Al₄AgCo₂(11-20) surface (R-3m), 4.2 Å thick layer by PBEsol+DMFT → electronic specific heat coefficient Cel/T 60.914 mJ/(mol K²)
TiBaP₂ (P4/nmm) by PBEsol+DMFT → electronic specific heat coefficient Cel/T 0.864 mJ/(mol K²)
ScTiInAl (I4/mmm), on the lattice of ZrScInAl by PBEsol+DMFT → electronic specific heat coefficient Cel/T 29.616 mJ/(mol K²)
TiZr₂C₂ (P4/mbm) by PBEsol+DMFT → electronic specific heat coefficient Cel/T 12.870 mJ/(mol K²)
Rh3PtGa2 (P-3m1) by PBEsol+DMFT → electronic specific heat coefficient Cel/T 7.998 mJ/(mol K²)
Ni₄Fe₅Si₃ (Imm2), Imm2 atomic arrangement with 83% mixed pairs by PBEsol+DMFT → electronic specific heat coefficient Cel/T 92.70 mJ/(mol K²)
RuPtGaAl (F-43m) by PBEsol+DMFT → electronic specific heat coefficient Cel/T 3.460 mJ/(mol K²)
C54 TiSi₂ (Fddd), -2.4% isotropic strain within the (001) plane by PBEsol+DMFT → electronic specific heat coefficient Cel/T 2.832 mJ/(mol K²) [measured: TiSi2 (Fddd): Sommerfeld coefficient 3.36 mJ/(mol K²) (from 1.6 to 22 K, from the heat capacity, on a single crystal)]
NdCo2B2 (I4/mmm), (100) surface, 3.5 Å film by PBEsol+DMFT → electronic specific heat coefficient Cel/T 53.80 mJ/(mol K²)
La2Co3AgSi4 (C222) by PBEsol+DMFT → electronic specific heat coefficient Cel/T 54.44 mJ/(mol K²)
Zn₂PtCo(110) surface (Fm-3m), 4.2 Å thick layer by PBEsol+DMFT → electronic specific heat coefficient Cel/T 162.08 mJ/(mol K²)
B20 NiSi (P213) by PBEsol+DMFT → electronic specific heat coefficient Cel/T 1.434 mJ/(mol K²) [measured: NiSi (Pnma): Sommerfeld coefficient 1.73 mJ/(mol K²)]
Rh₃Ca₂As (R-3m), +0.5% isotropic strain within the (0001) plane by PBEsol+DMFT → electronic specific heat coefficient Cel/T 8.556 mJ/(mol K²)
PtTiY (P4/nmm) by PBEsol+DMFT → electronic specific heat coefficient Cel/T 8.616 mJ/(mol K²)
PtVHf₂ (P4/mmm) by PBEsol+DMFT → electronic specific heat coefficient Cel/T 17.552 mJ/(mol K²)
IrCo4 (I4/m) by PBEsol+DMFT → electronic specific heat coefficient Cel/T 42.225 mJ/(mol K²)
NiHfGe (Pnma) by PBEsol+DMFT → electronic specific heat coefficient Cel/T 1.221 mJ/(mol K²)
RhAl2 (I4/mmm) by PBEsol+DMFT → electronic specific heat coefficient Cel/T 1.950 mJ/(mol K²)
Ni₄RhCoLu₆ (I4/mmm) by PBEsol+DMFT → electronic specific heat coefficient Cel/T 24.77 mJ/(mol K²)
Ti6IrNi (Pm-3) by PBEsol+DMFT → electronic specific heat coefficient Cel/T 34.840 mJ/(mol K²)
PdRh (I4₁/amd), [001] axis strained by +3%, remaining dimensions unchanged by PBEsol+DMFT → electronic specific heat coefficient Cel/T 11.692 mJ/(mol K²)
Hf2VS3Te3 (P3m1) by PBEsol+DMFT → electronic specific heat coefficient Cel/T 58.887 mJ/(mol K²)
RuTaSi (P-6m2) by PBEsol+DMFT → electronic specific heat coefficient Cel/T 3.705 mJ/(mol K²) [measured: RuTaSi (Ima2): Sommerfeld coefficient 7.86 mJ/(mol K²) (at low temperatures, from the heat capacity, on a polycrystal)]
NbV (P4/nmm) by PBEsol+DMFT → electronic specific heat coefficient Cel/T 10.044 mJ/(mol K²) [measured: Nb0.5V0.5 (alloy, Im-3m): Sommerfeld coefficient 8.16 mJ/(mol K²)]
PdZr₂Ge₂ (P4/mbm) by PBEsol+DMFT → electronic specific heat coefficient Cel/T 6.750 mJ/(mol K²)
Ga₂PdPtZr₂ (P-6m2) by PBEsol+DMFT → electronic specific heat coefficient Cel/T 8.214 mJ/(mol K²)
YIrFeB2 (I-4m2) by PBEsol+DMFT → electronic specific heat coefficient Cel/T 3.500 mJ/(mol K²)
Ru2IrO6 (P-3m1) by PBEsol+DMFT → electronic specific heat coefficient Cel/T 9.882 mJ/(mol K²)
RuIr3 (P4/mmm), (110) surface, 3.8 Å film by PBEsol+DMFT → electronic specific heat coefficient Cel/T 19.856 mJ/(mol K²)
Rh8Co (I4/mmm), at 4 GPa by PBEsol+DMFT → electronic specific heat coefficient Cel/T 39.951 mJ/(mol K²)
GaNi₂La (P6₃/mmc) by PBEsol+DMFT → electronic specific heat coefficient Cel/T 8.752 mJ/(mol K²)
CuRu₂ (I4/mmm), same cell size and shape as Ru₂Pt by PBEsol+DMFT → electronic specific heat coefficient Cel/T 7.206 mJ/(mol K²)